{"formula": "Cs2K3NaBr6", "sg": "C2/m", "xc": "r²SCAN+rVV10", "field gradient Vzz (Cs) [×10²¹ V/m²]": 1.06, "field gradient's asymmetry (Cs)": 0.71, "quadrupole coupling size (Cs) [MHz]": 0.088, "highest NQR line (Cs) [MHz]": 0.018, "field gradient Vzz (Na) [×10²¹ V/m²]": -0.40, "field gradient's asymmetry (Na)": 0.45}
{"formula": "rhombohedral La3YO6", "sg": "R-3, rhombohedral", "case": "neutral lanthanum vacancy, lanthanum chemical potential at its upper limit", "xc": "r²SCAN", "unrelaxed formation energy [eV]": 14.99, "change of net moment [μB]": 1}
{"formula": "hexagonal BaAgP", "sg": "P6_3/mmc, hexagonal", "case": "300 K", "xc": "r²SCAN+rVV10", "frequency below which heat is carried (50%) [cm-1]": 61, "frequency below which heat is carried (90%) [cm-1]": 109}
{"formula": "hexagonal Sc3AuAl3Ge2", "sg": "P-62m, hexagonal", "xc": "r²SCAN", "mean Bader basin volume (Sc) [Å³]": 11.8, "mean Bader basin volume (Au) [Å³]": 34.4, "mean Bader basin volume (Al) [Å³]": 10.2, "mean Bader basin volume (Ge) [Å³]": 30.1}
{"formula": "tetragonal WPt5Cu2", "sg": "I4/mmm, tetragonal", "xc": "r²SCAN", "formation energy [eV per atom]": -0.20}
{"formula": "tetragonal Sr5Pd2In", "sg": "I4/mcm, tetragonal", "xc": "r²SCAN", "states at the Fermi level per eV per atom of its element (Sr 4d)": 0.27, "states at the Fermi level per eV per atom of its element (Pd 4d)": 0.045, "states at the Fermi level per eV per atom of its element (In 5s)": 0.033, "states at the Fermi level per eV per atom of its element (In 5p)": 0.36}
{"formula": "tetragonal FePt4Zn", "sg": "P4/mmm, tetragonal", "case": "-4.5% biaxial strain parallel to (001), zero out-of-plane strain", "xc": "HSE06", "density of states within about 0.2 eV of the Fermi level [states/eV per atom]": 0.316, "spin polarisation near the Fermi level [%]": -20.00, "largest spin moment on one atom [μB]": 3.395}
{"formula": "tetragonal Sr2RhAg", "sg": "P4/mmm, tetragonal", "xc": "r²SCAN", "interband ε2 (0.5 eV)": 49, "interband ε2 (0.75 eV)": 34, "interband ε2 (1 eV)": 31, "interband ε2 (1.25 eV)": 31, "interband ε2 (1.5 eV)": 22, "interband ε2 (2 eV)": 15}
{"formula": "triclinic K2NiPd3F12", "sg": "P1, triclinic", "xc": "r²SCAN+U", "effective density of valence states at 300 K [per cm³]": 1.4e+20, "distance to the next valence band of its spin [eV]": 0.59, "distance to the valence top of the other spin [eV]": 0.02}
{"formula": "monoclinic Cu2InGaTe2Se2", "sg": "C2, monoclinic", "case": "electrons", "xc": "HSE06 + SOC", "Seebeck coefficient at 600 K (doping 1e+18 per cm³) [μV/K]": -296, "Seebeck coefficient at 600 K (doping 1e+19 per cm³) [μV/K]": -130, "Seebeck coefficient at 600 K (doping 1e+20 per cm³) [μV/K]": -73}
{"formula": "tetragonal ZrAl2Si", "sg": "I4/mmm, tetragonal", "xc": "r²SCAN", "magnetic moment [μB per atom]": 0.00}
{"formula": "orthorhombic Er5Ni2Te2", "sg": "Cmcm, orthorhombic", "xc": "r²SCAN", "electrons per atom (filled shells, Te 5p)": 4.5, "band centre from the Fermi level (filled shells, Te 5p) [eV]": -4.08}
{"formula": "cubic Ba4TiP4", "sg": "P-43n, cubic", "xc": "r²SCAN+rVV10", "mean phonon frequency (Ba) [cm-1]": 79, "mean phonon frequency (Ti) [cm-1]": 259, "mean phonon frequency (P) [cm-1]": 205}
{"formula": "Ac2SiI2", "sg": "R-3m", "case": "at 600 K", "xc": "r²SCAN+rVV10", "median free path (heat carriers) [nm]": 17, "median speed (heat carriers) [km/s]": 1.4, "median lifetime (heat carriers) [ps]": 11}
{"formula": "tetragonal YZrBi", "sg": "P4/nmm, tetragonal", "xc": "OFR2", "density of states within about 0.2 eV of the Fermi level [states/eV per atom]": 0.844}
{"formula": "triclinic C14H11CdClN4S", "sg": "P-1, triclinic", "xc": "r²SCAN+rVV10", "field gradient Vzz (Cl) [×10²¹ V/m²]": -7.03, "field gradient's asymmetry (Cl)": 0.52, "quadrupole coupling size (Cl) [MHz]": 13.9, "highest NQR line (Cl) [MHz]": 7.24}
{"formula": "monoclinic K2Sb3S6", "sg": "C2/m, monoclinic", "xc": "G₀W₀@r²SCAN", "narrowing of the bands at the Fermi level by G0W0 from r2SCAN [%]": -4, "occupied bandwidth by G0W0 from r2SCAN [eV]": 1.16, "quasiparticle weight Z at the Fermi level by G0W0 from r2SCAN": 0.616}
{"formula": "monoclinic GaAl6P3As4", "sg": "C2/m, monoclinic", "xc": "r²SCAN", "formation energy [eV per atom]": -0.27}
{"formula": "Ta3B4", "sg": "Immm", "case": "+1.5% uniaxial strain along [001]", "xc": "r²SCAN", "lattice constant a [Å]": 3.129, "lattice constant b [Å]": 3.274, "lattice constant c [Å]": 14.23, "density [g/cm³]": 13.35, "mean distance to the nearest neighbour [Å]": 2.076, "shortest distance from B to its first shell of neighbours [Å]": 1.830, "experiment": "Ta3B4 (Immm): a = 3.133 Å (on the paper's own axes); unstrained Ta3B4 (D7b, Immm): density = 13.69 g/cm³ (X-ray density)"}
{"formula": "hexagonal ErAgSn", "sg": "P6_3mc, hexagonal", "case": "electrons", "xc": "r²SCAN + SOC", "remark": "The undoped crystal's own electrons and holes change the coefficient by 10 μV/K or more up to 10²¹ per cm³ at 300 K, up to 10²¹ at 600 K and up to 10²¹ at 900 K, and the second set's often at heavier doping and lower temperature too. Those values hang on the overlap, and on giving electrons and holes the same relaxation time. r2SCAN can close a real gap. In the DFT code and without spin-orbit coupling, HSE06 gives these bands no gap", "Seebeck coefficient at 600 K (doping 1e+18 per cm³) [μV/K]": -25, "Seebeck coefficient at 600 K (doping 1e+19 per cm³) [μV/K]": -25, "Seebeck coefficient at 600 K (doping 1e+20 per cm³) [μV/K]": -26, "Seebeck coefficient at 600 K (doping 1e+21 per cm³) [μV/K]": -25}
{"formula": "hexagonal Y8Pt", "sg": "P-62m, hexagonal", "xc": "r²SCAN", "resistivity times mean free path along worst axis [×10⁻¹⁶ Ω m²]": 68.8, "spin polarisation of current [%]": 6}
{"formula": "orthorhombic Sr2PtGe3", "sg": "Fmmm, orthorhombic", "xc": "r²SCAN", "interband ε2 (0.5 eV)": 31, "interband ε2 (0.75 eV)": 27, "interband ε2 (1 eV)": 17, "interband ε2 (1.25 eV)": 15, "interband ε2 (1.5 eV)": 11, "interband ε2 (2 eV)": 12}
{"formula": "CuGa3As2Te2", "sg": "P-4m2", "xc": "r²SCAN+rVV10", "calculated band gap [eV]": 0.40}
{"formula": "orthorhombic HfTi5Rh6", "sg": "Immm, orthorhombic", "xc": "r²SCAN", "calculated band gap [eV]": 0.00}
{"formula": "orthorhombic Ca5YPbCBiO", "sg": "Pmmm, orthorhombic", "case": "(100) face", "xc": "r²SCAN", "surface energy [J/m²]": 0.96}
{"formula": "La2MgGa7", "sg": "P-4m2", "case": "(001) surface, ending in half a plane of Ga over MgGa", "xc": "r²SCAN", "work function [eV]": 4.24}
{"formula": "tetragonal Th4N4BrF3", "sg": "I4mm, tetragonal", "xc": "r²SCAN+SOC", "volume [Å³ per atom]": 17.8}
{"formula": "trigonal BiGaTeO6", "sg": "P312, trigonal", "case": "hydrogen interstitial, at the allowed chemical potentials that minimize its formation energy", "xc": "r²SCAN with HSE06 band edges", "formation energy with Fermi level in mid gap [eV]": 0.68}
{"formula": "trigonal Ti2Mo2S5Se3", "sg": "P3m1, trigonal", "case": "neutral sulfur vacancy (site 4 of 5), supercell of 36 atoms", "xc": "r²SCAN+D3(BJ)", "density of states within about 0.4 eV of the Fermi level [states/eV per atom]": 0.343}
{"formula": "orthorhombic Ni2AuGa", "sg": "Cmmm, orthorhombic", "xc": "HSE06", "lowest optical phonon at the zone centre (negative if imaginary) [cm⁻¹]": 42.45}
{"formula": "P-62m TaN(11-20) on P63/mmc Mg(0001)", "xc": "r²SCAN+rVV10", "shortest distance across [Å]": 2.08}
{"formula": "monoclinic PtC10N2H10Cl4", "sg": "C2/m, monoclinic", "xc": "r²SCAN+rVV10", "mean Bader basin volume (N) [Å³]": 12.8, "mean Bader basin volume (H) [Å³]": 4.8, "mean Bader basin volume (Pt) [Å³]": 20.6, "mean Bader basin volume (C) [Å³]": 9.6, "mean Bader basin volume (Cl) [Å³]": 29.0}